BiSbSe3, sheet, +2% biaxial strain in its plane by DFT-PBEsol => computed VBM–CBM gap 0.43 eV
tetragonal KLiSe (space group P4/nmm, no. 129), using the KLiTe cell parameters by DFT-HSE06 => computed VBM–CBM gap 2.75 eV
orthorhombic KCuAu4S3 (space group Ibam, no. 72) by DFT-HSE06 => computed VBM–CBM gap 2.49 eV
rhombohedral HfSiC2 (space group R3m, no. 160), using the TiSiC2 cell parameters by PBE0 => computed VBM–CBM gap 2.69 eV
orthorhombic Zn2InSi2As5 (space group C2221, no. 20) by r²SCAN+rVV10 => computed VBM–CBM gap 1.31 eV
monoclinic NaAgBi2S4 (space group C2/m, no. 12) by DFT-HSE06 => computed VBM–CBM gap 1.57 eV
AlIn3 (space group I4/mmm) by rSCAN => computed VBM–CBM gap 0.00 eV
orthorhombic Ti2N2O (space group Cmc21, no. 36), (100) biaxial strain, ε = -2% by PBE0 => computed VBM–CBM gap 4.07 eV
orthorhombic CdZnTe2 (space group Pmn21, no. 31), (100) face, slab thickness = 9.0 Å by PBE0@PBE => computed VBM–CBM gap 3.23 eV
LiOH (space group R3m), -3% uniaxial strain along [0001] by DFT-r2SCAN => computed VBM–CBM gap 5.64 eV
cubic HfPtSi (space group F-43m, no. 216), (111) biaxial strain, ε = -0.75% by PBE0@PBE => computed VBM–CBM gap 2.19 eV
monoclinic ScOF (scandium oxyfluoride) (space group C2/m, no. 12) by DFT-HSE06 => computed VBM–CBM gap 6.51 eV
CsTaCl6 (space group R-3) by DFT-HSE06 => computed VBM–CBM gap 4.00 eV
monoclinic LuHfNbO6 (space group Cc, no. 9) by DFT-HSE06 => computed VBM–CBM gap 5.20 eV
rhombohedral CdZnSSe (space group R3m, no. 160) by DFT-HSE06 => computed VBM–CBM gap 1.69 eV; vs expt.: Cd0.5Zn0.5S0.5Se0.5 (wurtzite, P63mc): band gap = 2.43 eV (film, 300 K, optical transmission)
triclinic Sn3P4O12F6 (space group P-1, no. 2) by r²SCAN+rVV10 => computed VBM–CBM gap 2.57 eV
tetragonal TlAuSe2 (space group P4/mbm, no. 127) by r²SCAN+rVV10 => computed VBM–CBM gap 0.00 eV
K2PtCl6-type rubidium hexachlorotitanate by DFT-r2SCAN => computed VBM–CBM gap 2.48 eV
tetragonal Cd2ZnSe3 (space group I-4m2, no. 119) by PBE0@PBE => computed VBM–CBM gap 2.33 eV; vs expt.: Cd2ZnSe3 (alloy, P63mc): band gap = 1.99 eV (295 K, photoluminescence)
monoclinic Hg3SO4 (space group C2, no. 5) by r²SCAN+rVV10 => computed VBM–CBM gap 1.36 eV
RbIF2 (space group Pnnm) by DFT-HSE06 => computed VBM–CBM gap 4.03 eV
marcasite-type iron diselenide, at 2 GPa by DFT-PBE => computed VBM–CBM gap 0.43 eV; vs expt.: FeSe2 (orthorhombic, Pnnm) at ambient pressure: band gap = 1.0 eV
K2SrCdSb2 (space group Pmc21) by DFT-HSE06 => computed VBM–CBM gap 0.90 eV
SnS (space group Pnma) by HSE06+D3 => computed VBM–CBM gap 0.95 eV; vs expt.: band gap = 1.1 eV (herzenbergite, indirect)